Computed values

Calculations on Y2PdSi (Amm2) with r2SCAN meta-GGA yield an elastic tensor component C11 of 131 GPa, an elastic tensor component C12 of 74.3 GPa, an elastic tensor component C13 of 63.4 GPa, an elastic tensor component C22 of 120 GPa, an elastic tensor component C23 of 58.7 GPa and an elastic tensor component C33 of 136 GPa.

With r2SCAN meta-GGA, we obtain for orthorhombic Y₂Ni₂Ag₃ (No. 65) an elastic tensor component C11 of 117 GPa, an elastic tensor component C12 of 69.5 GPa, an elastic tensor component C13 of 77.0 GPa, an elastic tensor component C22 of 161 GPa, an elastic tensor component C23 of 62.4 GPa and an elastic tensor component C33 of 104 GPa.

With r2SCAN meta-GGA, we obtain for rhombohedral MgZr(BO₃)₂ (No. 148) an elastic tensor component C15 of 13.9 GPa.

With r2SCAN meta-GGA, we obtain for Sc3InCN (P-3m1) an elastic tensor component C11 of 209 GPa, an elastic tensor component C12 of 87.0 GPa, an elastic tensor component C13 of 35.6 GPa, an elastic tensor component C33 of 202 GPa, an elastic tensor component C44 of 51.9 GPa and an elastic tensor component C14 of -3.9 GPa.

With r2SCAN meta-GGA, we obtain for monoclinic Mg₂Rh₄Ga₃ (No. 12) an elastic tensor component C44 of 69.2 GPa, an elastic tensor component C55 of 59.8 GPa, an elastic tensor component C66 of 74.1 GPa, an elastic tensor component C15 of 10.8 GPa, an elastic tensor component C25 of 18.1 GPa and an elastic tensor component C35 of 25.3 GPa.

With r2SCAN meta-GGA, we obtain for LaMg11Pd (C2/m) an elastic tensor component C44 of 44.0 GPa, an elastic tensor component C55 of 26.6 GPa, an elastic tensor component C66 of 18.5 GPa, an elastic tensor component C15 of 2.1 GPa, an elastic tensor component C25 of -6.0 GPa and an elastic tensor component C35 of 2.0 GPa.

Calculations on monoclinic MnSb₄Se₇ (No. 12) with r2SCAN+rVV10 yield an elastic tensor component C44 of 9.8 GPa, an elastic tensor component C55 of 15.4 GPa, an elastic tensor component C66 of 39.4 GPa, an elastic tensor component C15 of -0.3 GPa, an elastic tensor component C25 of 0.5 GPa and an elastic tensor component C35 of 1.4 GPa.

With r2SCAN+rVV10, we obtain for Ca3La3YS8 (R-3m) an elastic tensor component C11 of 116 GPa, an elastic tensor component C12 of 36.4 GPa, an elastic tensor component C13 of 44.0 GPa, an elastic tensor component C33 of 90.2 GPa, an elastic tensor component C44 of 48.0 GPa and an elastic tensor component C14 of -15.2 GPa.

Calculations on orthorhombic BaYON (No. 29) with r2SCAN meta-GGA yield an elastic tensor component C44 of 38.4 GPa, an elastic tensor component C55 of 46.2 GPa and an elastic tensor component C66 of 12.4 GPa.

Calculations on HfRhGa5 (P4/mmm) with r2SCAN meta-GGA yield an elastic tensor component C11 of 200 GPa, an elastic tensor component C12 of 56.2 GPa, an elastic tensor component C13 of 93.7 GPa, an elastic tensor component C33 of 208 GPa, an elastic tensor component C44 of 51.0 GPa and an elastic tensor component C66 of 33.5 GPa.

With r2SCAN meta-GGA, we obtain for hexagonal SrYNi₂P₂ (No. 194) an elastic tensor component C11 of 206 GPa, an elastic tensor component C12 of 83.9 GPa, an elastic tensor component C13 of 57.7 GPa, an elastic tensor component C33 of 148 GPa and an elastic tensor component C44 of 49.1 GPa.

Calculations on monoclinic RhSi₃P₃ (No. 4) with r2SCAN meta-GGA yield an elastic tensor component C11 of 280 GPa, an elastic tensor component C12 of 38.6 GPa, an elastic tensor component C13 of 69.8 GPa, an elastic tensor component C22 of 298 GPa, an elastic tensor component C23 of 53.4 GPa and an elastic tensor component C33 of 285 GPa.

Calculations on monoclinic PtCuAl (No. 12) with r2SCAN meta-GGA yield an elastic tensor component C11 of 270 GPa, an elastic tensor component C12 of 168 GPa, an elastic tensor component C13 of 132 GPa, an elastic tensor component C22 of 243 GPa, an elastic tensor component C23 of 128 GPa and an elastic tensor component C33 of 279 GPa.

Calculations on hexagonal DyRhBi (No. 189) with r2SCAN meta-GGA yield an elastic tensor component C11 of 169 GPa, an elastic tensor component C12 of 90.5 GPa, an elastic tensor component C13 of 77.5 GPa, an elastic tensor component C33 of 143 GPa and an elastic tensor component C44 of 51.9 GPa.

With r2SCAN meta-GGA, we obtain for chalcopyrite AgGaSe₂ an elastic tensor component C11 of 76.5 GPa, an elastic tensor component C12 of 49.7 GPa, an elastic tensor component C13 of 49.9 GPa, an elastic tensor component C33 of 66.7 GPa, an elastic tensor component C44 of 20.6 GPa and an elastic tensor component C66 of 27.0 GPa. Measurements on AgGaSe2 (I-42d) find a C11 of 80.1 GPa (inelastic neutron scattering), a C12 of 51.6 GPa (inelastic neutron scattering), a C13 of 52.6 GPa (inelastic neutron scattering), a C33 of 70.7 GPa (inelastic neutron scattering), a C44 of 21.2 GPa (inelastic neutron scattering) and a C66 of 24.7 GPa (inelastic neutron scattering).

With r2SCAN meta-GGA, we obtain for Ti4NbB6 (Cmmm) an elastic tensor component C44 of 213 GPa, an elastic tensor component C55 of 257 GPa and an elastic tensor component C66 of 216 GPa.